Computed values

1. rock-salt TiC (space group Fm-3m), +1.6% biaxial strain in the (110) plane, other dimensions held: MEAM (force field) (remark: without LO-TO splitting) ω_max(Γ) 705 1/cm
2. LiP (lithium monophosphide) (space group #154): r2SCAN+D4 (remark: without LO-TO splitting) ω_max(Γ) 433 1/cm
3. monoclinic niobyl phosphate (space group #14): DFT-r2SCAN (remark: without LO-TO splitting) ω_max(Γ) 1232 1/cm
4. AuCuSn₈ (space group #21): MACE-MPA-0 (machine-learned potential) (remark: without LO-TO splitting) ω_max(Γ) 130 1/cm
5. CaZn2As2 (space group P-3m1): DFT-PBEsol (remark: without LO-TO splitting) ω_max(Γ) 215 1/cm
6. Sc(IO3)3 (space group R-3): r2SCAN+rVV10 (remark: without LO-TO splitting) ω_max(Γ) 860 1/cm
7. YTaO₄ (yttrium tantalate) (space group #141): DFT-PBEsol (remark: without LO-TO splitting) ω_max(Γ) 920 1/cm; vs experimental value: YTaO4 (M fergusonite (monoclinic)): highest zone-centre phonon = 825 cm⁻¹ (Raman-active modes only, Raman spectroscopy)
8. NiAs-type scandium monotelluride, uniaxially strained by +1.2% along [0001]: DFT-PBEsol (remark: without LO-TO splitting) ω_max(Γ) 228 1/cm
9. BaGeP₂S₆ (space group #7): r2SCAN+rVV10 (remark: without LO-TO splitting) ω_max(Γ) 634 1/cm
10. ZrPt2Si2 (space group I4/mmm): PET-OMAD-S (machine-learned potential) (remark: without LO-TO splitting) ω_max(Γ) 566 1/cm
11. CdSO₄ (cadmium sulphate) (space group #82): DFT-PBEsol (remark: without LO-TO splitting) ω_max(Γ) 1050 1/cm
12. CaAl₂Si₂ (space group #164): PET-OMAD-S (machine-learned potential) (remark: without LO-TO splitting) ω_max(Γ) 374 1/cm
13. hcp elemental silver (space group #194): DFT-r2SCAN (remark: without LO-TO splitting) ω_max(Γ) 166 1/cm
14. α-Ta2C (space group P-3m1), at 9 GPa: rev-vdW-DF2 (remark: without LO-TO splitting) ω_max(Γ) 679 1/cm
15. LaIn₃ (space group #221): PET-OMAD-S (machine-learned potential) (remark: without LO-TO splitting) ω_max(Γ) 138 1/cm
16. BaGaGeH (space group #156): DFT-PBEsol (remark: without LO-TO splitting) ω_max(Γ) 1161 1/cm
17. LiBaF3 (space group Pm-3m), at 2 GPa: DFT-PBEsol (remark: without LO-TO splitting) ω_max(Γ) 418 1/cm
18. L12 HfRh₃: DFT-PBEsol (remark: without LO-TO splitting) ω_max(Γ) 210 1/cm
19. TaO₂(ClO₂) (space group #4): r2SCAN+rVV10 (remark: without LO-TO splitting) ω_max(Γ) 946 1/cm
20. wurtzite magnesium selenide: DFT-PBEsol (remark: without LO-TO splitting) ω_max(Γ) 289 1/cm
21. Ba2LaN2Cl (space group P-3m1): r2SCAN+rVV10 (remark: without LO-TO splitting) ω_max(Γ) 455 1/cm
22. TiCu₂Pt (space group #225): DFT (LDA) (remark: without LO-TO splitting) ω_max(Γ) 252 1/cm
23. hexagonal lanthana, uniaxially strained by -2.4% along [0001]: DFT-PBEsol (remark: without LO-TO splitting) ω_max(Γ) 443 1/cm; vs experimental value: unstrained La2O3 (P-3m1): highest zone-centre phonon = 408 cm⁻¹ (single crystal, Raman spectroscopy)
24. Y₂C (diyttrium carbide) (space group #166): PET-OMat-S (machine-learned potential) (remark: without LO-TO splitting) ω_max(Γ) 374 1/cm